At the r²SCAN+rVV10 level, ordered Hf$_{0.5}$Ti$_{0.5}$Bi$_{2}$ (space group I422) shows a bulk modulus of 83 GPa.

At the rVV10 level, C12H8N2Se4 (space group P-1) shows a bulk modulus of 19 GPa.

According to r2SCAN, LiCu2PS4 (space group Pmn21) has a bulk modulus of 64 GPa.

According to r2SCAN, USbAs (space group P4/nmm) has a bulk modulus of 78 GPa.

According to r²SCAN+U, AuNiO$_{2}$ (space group R$\bar{3}$m) has a bulk modulus of 170 GPa.

According to r2SCAN, PdSmGe (space group Pnma) has a bulk modulus of 106 GPa.

At the r2SCAN level, ErNiGa4 (space group Cmcm) shows a bulk modulus of 102 GPa.

At the PBEsol level, chalcopyrite CuInS2 (space group I-42d) shows a bulk modulus of 76 GPa. When it is measured, the bulk modulus is 71.1 GPa (chalcopyrite).

At the r2SCAN level, MoVGe$_{4}$ (space group C2/m) shows a bulk modulus of 149 GPa.

At the r2SCAN level, GaInS$_{3}$ (space group P6$_{1}$) shows a bulk modulus of 32 GPa.

According to PBEsol, Al$_{8}$LaCa$_{3}$ (space group P3m1) has a bulk modulus of 62 GPa.

At the r²SCAN+rVV10 level, Y$_{2}$NICl$_{2}$ (space group C2/m) shows a bulk modulus of 25 GPa.

According to r2SCAN, AlCu$_{2}$S$_{3}$ (space group Cc) has a bulk modulus of 86 GPa.

According to r²SCAN+U, Al$_{2}$MnO$_{4}$ spinel (space group Fd$\bar{3}$m) has a bulk modulus of 199 GPa. When it is measured, the bulk modulus is 200 GPa (single crystal, Brillouin scattering).

At the r²SCAN+rVV10 level, C$_{20}$H$_{18}$N$_{4}$NiO$_{6}$ (space group P$\bar{1}$) shows a bulk modulus of 24 GPa.

According to r²SCAN+U, AgCo(SeO3)2 (space group R3) has a bulk modulus of 39 GPa.

At the r2SCAN level, Cd$_{3}$PI$_{3}$ (space group Cmc2$_{1}$) shows a bulk modulus of 21 GPa.

According to r2SCAN, InFe$_{2}$Ti$_{3}$ (space group P4/mmm) has a bulk modulus of 113 GPa.

At the MACE-MPA-0 (machine-learned potential) level, AuLiKAs (space group R3m) shows a bulk modulus of 30 GPa.

At the r2SCAN level, ZrYN$_{2}$ (space group R$\bar{3}$m) shows a bulk modulus of 216 GPa.

At the r2SCAN level, GdLaO$_{2}$ (space group R$\bar{3}$m) shows a bulk modulus of 124 GPa.

According to PET-OMat-S (machine-learned potential), Al6CoPtRu4 (space group P4/mmm, No. 123) has a bulk modulus of 188 GPa.

At the r2SCAN level, Y$_{6}$GeP$_{2}$S$_{3}$ (space group C2/m) shows a bulk modulus of 87 GPa.

At the SevenNet-0 (machine-learned potential) level, NbO-type MoN shows a bulk modulus of 261 GPa. When MoN (δ, hexagonal) is measured, the bulk modulus is 345 GPa.